DFT (PBEsol) predicts that rhombohedral In3VO7 (space group #160) (ε_biax = +2% in the (0001) plane) has an atomic volume of 15.0 Å³/atom.
DFT (r2SCAN) gives monoclinic Ni4GaGe3 (space group #8) an atomic volume of 13.2 Å³/atom.
PET-OMat-S (machine-learned potential) gives Y2Co2Zn (space group Immm) an atomic volume of 18.3 Å³/atom.
DFT (r2SCAN) predicts that Bi2O3 (space group P21/c) has an atomic volume of 16.9 Å³/atom. Experiment gives Bi2O3 (P-421c) a volume of 16.88 Å³/atom (diffraction).
DFT (r2SCAN) gives orthorhombic TaTiN2 (space group #36) an atomic volume of 10.2 Å³/atom.
r2SCAN+D4 gives triclinic SiTeS (space group #2) an atomic volume of 29.9 Å³/atom.
DFT (r2SCAN) predicts that orthorhombic Y3ZnGa (space group #63) has an atomic volume of 24.9 Å³/atom.
SCAN gives monoclinic Sr2HgWO6 (space group #14) an atomic volume of 14.1 Å³/atom.
DFT (r2SCAN) predicts that TiV5C4 (space group C2/m) has an atomic volume of 10.5 Å³/atom.
DFT (r2SCAN) gives tetragonal Y5NiAg4 (space group #123) an atomic volume of 22.9 Å³/atom.
r2SCAN+rVV10 predicts that triclinic C11H10N2O5 (space group #2) has an atomic volume of 9.2 Å³/atom.
GFN1-xTB (tight binding) gives monoclinic InGa3AlP5 (space group #8) an atomic volume of 22.7 Å³/atom.
SOGGA gives rhombohedral Cr2GaN (space group #160) (spin-paired calculation) an atomic volume of 10.6 Å³/atom.
rev-vdW-DF2 gives CuAl2-type Ta2Ni (space group I4/mcm) an atomic volume of 15.5 Å³/atom. Measurements on it find a volume of 15.55 Å³/atom (diffraction).
r2SCAN+U gives monoclinic Ba2Ni(PO4)2 (space group #14) an atomic volume of 14.6 Å³/atom. As measured, it has a volume of 14.42 Å³/atom (diffraction).
DFT (r2SCAN) gives DyFe4B (space group P6/mmm) an atomic volume of 13.0 Å³/atom.
DFT (r2SCAN) predicts that orthorhombic VCoSi (space group #62) (ε_biax = +3% in the (010) plane) has an atomic volume of 12.1 Å³/atom. Experiment gives unstrained VCoSi (Pnma) a volume of 12.23 Å³/atom (293 K, diffraction).
DFT (r2SCAN) predicts that trigonal ScTi3Bi2P2 (space group #156) (P3m1-type order, 24% pairs of dissimilar atoms) has an atomic volume of 19.7 Å³/atom.
r2SCAN+rVV10 gives triclinic C12H17N3O2 (space group #2) an atomic volume of 8.8 Å³/atom.
r2SCAN+rVV10 gives tetragonal Ba2Au4GeSb3 (space group #115) an atomic volume of 25.3 Å³/atom.
PET-OMat-S (machine-learned potential) predicts that Sc4As2BiSb (space group R-3m) (1 + 1 superlattice) has an atomic volume of 23.4 Å³/atom.
DFT (r2SCAN) gives orthorhombic YRu2BC (space group #63) an atomic volume of 13.3 Å³/atom.
HSEsol gives WC-type niobium(III) nitride (space group #187) (uniaxial strain ε = -3% along [11-20]) an atomic volume of 10.3 Å³/atom. When unstrained NbN (P-6m2) is measured, the volume is 10.44 Å³/atom (diffraction).
DFT (r2SCAN) predicts that trigonal K2LiCrH6 (space group #164) has an atomic volume of 14.0 Å³/atom.